{"compound": "monoclinic C12H10N2O", "space_group": "Pc, No. 7", "method": "r2SCAN+rVV10", "nearest neighbours (H–N) [Å]": 1.02, "nearest neighbours (C–H) [Å]": 1.08, "nearest neighbours (C–O) [Å]": 1.23, "nearest neighbours (C–N) [Å]": 1.33}
{"compound": "monoclinic BaSn3S4", "space_group": "Pm, No. 6", "method": "r2SCAN+rVV10 and r2SCAN", "electron Frohlich coupling": 0.935, "electron polaron binding [meV]": 25, "electron polaron mass [m_e]": 0.40, "hole Frohlich coupling": 1.03, "hole polaron binding [meV]": 28, "hole polaron mass [m_e]": 0.53}
{"compound": "tetragonal Rb5Te3", "space_group": "I4/m, No. 87", "method": "r2SCAN+rVV10 shifted to the HSE06 gap", "refractive index at 589 nm (across c)": 2.09, "refractive index at 589 nm (along c)": 2.35}
{"compound": "monoclinic KAgO2", "space_group": "C2/c, No. 15", "method": "DFT-r2SCAN", "density [g/cm³]": 3.780, "mean distance to the nearest neighbour [Å]": 2.176, "lattice constant a [Å]": 6.751, "lattice constant b [Å]": 8.515, "lattice constant c [Å]": 5.793, "β of the conventional cell [°]": 109.2}
{"compound": "monoclinic niobium oxyphosphate (NbO(PO4))", "space_group": "Cc, No. 9", "method": "DFT-r2SCAN", "volume [Å³/atom]": 12.9, "experiment": "NbO(PO4) (P4/n): volume 11.97 Å³/atom (diffraction)"}
{"compound": "tetragonal Ta4CoNi", "space_group": "P4/mcc, No. 124", "method": "DFT-r2SCAN", "width of hyperbolic range [eV]": 0.00, "mean interband ε2 from 800 to 2500 nm": 50}
{"compound": "ZnBe2Se3", "space_group": "P3m1", "system": "(11-20) surface", "method": "DFT-r2SCAN", "surface ionization energy [eV]": 6.04}
{"compound": "orthorhombic Pr2NCl3", "space_group": "Ibam, No. 72", "method": "DFT-r2SCAN", "remark": "has imaginary modes; without LO-TO splitting", "top optical phonon [cm-1]": 611}
{"compound": "orthorhombic copper germanium sulfide (Cu2GeS3)", "space_group": "Cmc2_1, No. 36", "method": "DFT-HSE06", "electronic permittivity": 7.75, "refractive index": 2.78, "birefringence": 0.119, "reflectance below the gap": 0.222, "electronic polarisability [Å³ per formula unit]": 18.1}
{"compound": "tetragonal ZrVW2", "space_group": "P4/mmm, No. 123", "method": "DFT-HSE06", "volume [Å³/atom]": 16.5}
{"compound": "orthorhombic Sc4GeS2", "space_group": "Cmcm, No. 63", "method": "DFT-r2SCAN", "plasma frequency [eV]": 2.41, "rms Fermi velocity [×10⁵ m/s]": 2.57, "resistivity times mean free path [×10⁻¹⁶ Ω m²]": 23.5, "lowest plasma frequency [eV]": 1.97, "highest plasma frequency [eV]": 2.70, "resistivity times mean free path along best axis [×10⁻¹⁶ Ω m²]": 19.1}
{"compound": "tetragonal Y3ScIr4", "space_group": "P4/mmm, No. 123", "method": "DFT-PBEsol", "lowest optical phonon at the zone centre (negative if imaginary) [cm⁻¹]": 53.44}
{"compound": "trigonal CdGeTeO6", "space_group": "P312, No. 149", "method": "DD-RSH-CAM with spin-orbit coupling", "calculated excess of the least direct gap over the band gap by DD-RSH-CAM [eV]": 0.48}
{"compound": "monoclinic PdGeSeS2", "space_group": "C2/m, No. 12", "system": "Sb_Ge", "method": "DFT-HSE06", "transition level above valence band (+1/0) [eV]": 1.31, "transition level below conduction band (+1/0) [eV]": 0.73, "transition level above valence band (0/-1) [eV]": 1.67, "transition level below conduction band (0/-1) [eV]": 0.37}
{"compound": "tetragonal Mn6RuIr", "space_group": "P4/m, No. 83", "method": "DFT-r2SCAN", "sizes of spin moments (with spin-orbit coupling, Mn) [μB]": 3.62}
{"compound": "cubic V6WAl", "space_group": "Pm-3, No. 200", "method": "DFT-r2SCAN", "mean Bader basin volume (V) [Å³]": 12.3, "mean Bader basin volume (W) [Å³]": 22.1, "mean Bader basin volume (Al) [Å³]": 15.0}
{"compound": "monoclinic Ba2Hf3O8", "space_group": "C2/m, No. 12", "system": "V_O, site 8j at 0.09 0.22 0.89", "method": "r2SCAN with HSE06 band edges", "unpaired electrons (charge +2)": 0.00, "unpaired electrons (charge +1)": 1, "unpaired electrons (charge 0)": 0.00, "unpaired electrons (charge -1)": 1}
{"compound": "tetragonal Sr2FeSbO6", "space_group": "I4/m, No. 87", "method": "r2SCAN+U", "sizes of spin moments (with spin-orbit coupling, Fe) [μB]": 4.01}
{"compound": "CaPt5P2", "space_group": "Immm", "method": "DFT-r2SCAN", "density [g/cm³]": 13.5}
{"compound": "cubic zirconium vanadate", "space_group": "Pa-3, No. 205", "system": "Y_Zr, 1 in 4", "method": "DFT-PBEsol", "net spin moment of the cell [μB]": 1, "largest spin moment on one atom [μB]": 0.048}
{"compound": "orthorhombic La3InO6", "space_group": "Cmc2_1, No. 36", "system": "(010) surface plane, top layer 2 O, then O and 3 La", "method": "DFT-r2SCAN", "filled surface states above valence top [eV]": 0.70, "tensile surface stress averaged over directions [N/m]": -1.1}
{"compound": "cubic Ra2YSbO6", "space_group": "Fm-3m, No. 225", "method": "DFT-r2SCAN", "static permittivity": 18.4}
{"compound": "orthorhombic strontium peroxide (SrO2)", "space_group": "Pnma, No. 62", "method": "DFT-r2SCAN", "electron Frohlich coupling": 3.46, "electron polaron binding [meV]": 173, "electron polaron mass [m_e]": 2.1, "hole Frohlich coupling": 4.73, "hole polaron binding [meV]": 239, "hole polaron mass [m_e]": 6.9}
{"compound": "trigonal InRu2O6", "space_group": "P-3m1, No. 164", "system": "(10-10) surface plane, top layer half a plane of O, then half a plane of O, half a plane of InRu2, half a plane of O, half a plane of O and 2 O", "method": "DFT-r2SCAN", "work function [eV]": 5.78}
{"compound": "hexagonal LiPrGe", "space_group": "P-62m, No. 189", "method": "DFT-r2SCAN", "bulk over shear modulus": 1.42, "longitudinal sound speed [km/s]": 4.54, "transverse sound speed [km/s]": 2.73, "mean sound speed [km/s]": 3.02, "Debye temperature [K]": 317, "minimum lattice thermal conductivity [W/(m K)]": 0.69}
{"compound": "tetragonal Ag2MnGeTe4", "space_group": "I-42m, No. 121", "system": "(001) surface plane", "method": "DFT-r2SCAN", "remark": "may be polar", "surface energy [J/m2]": 0.51}
{"compound": "RuSi4P4", "space_group": "P1", "method": "DFT-r2SCAN", "volume [Å³/atom]": 16.8}
{"compound": "tetragonal PIO4", "space_group": "I-4, No. 82", "method": "DFT-r2SCAN", "bulk modulus [GPa]": 50}
{"compound": "MoO2(−101) (tugarinovite type)/Ag(111) interface", "method": "r2SCAN+rVV10", "work of separation [J/m²]": 0.71, "work of adhesion (at most twice the metal's surface energy) [J/m²]": 0.71, "contact angle [degrees]": 115, "spacing [Å]": 2.20}
{"compound": "rhombohedral LiIn2PaS6", "space_group": "R3, No. 146", "method": "DFT-r2SCAN", "r2SCAN gap without the coupling [eV]": 2.04}
{"compound": "hexagonal Cs3Fe2Br9", "space_group": "P6_3/mmc, No. 194", "method": "r2SCAN+U+rVV10", "gap slope with pressure [meV/GPa]": -41.2, "calculated gap slope with log volume [eV]": 0.65, "calculated least direct gap slope with log volume [eV]": 0.58, "log moment slope with log volume": 0.05, "hydrostatic bulk modulus [GPa]": 15.9}
{"compound": "Mg2SnSiP4", "space_group": "I-4", "system": "C on P's site", "method": "r2SCAN with HSE06 band edges", "unpaired electrons (charge 0)": 1, "unpaired electrons (charge -1)": 0.00}